First-principles data

Cu2(OH)3Cl in P21/m by r2SCAN+rVV10 => cell volume per atom 10.7 A^3/atom [observed: volume = 10.92 Å³/atom (diffraction)]
LaPd4Ga8 in I4/mmm by r²SCAN => volume-normalised absorption cross-section of a small spherical particle in water over 400–700 nm 15 μm²/μm³, volume-normalised absorption cross-section of a small spherical particle in water over 700–1350 nm 4.2 μm²/μm³